Reported measurements

| compound | cell volume V [Å³], experimental |
|---|---|
| LiCaN (Pnma, Z = 4, single crystal, single-crystal diffraction) | 172.4 |
| Na4SnTe4 (P212121, 36 atoms per cell, diffraction) | 1169 |
| Na (Im-3m, 2 atoms per cell, 90 K) | 76.23 |
| La3Cd2As6 (C2/m, Z = 4, 293 K, diffraction) | 1076 |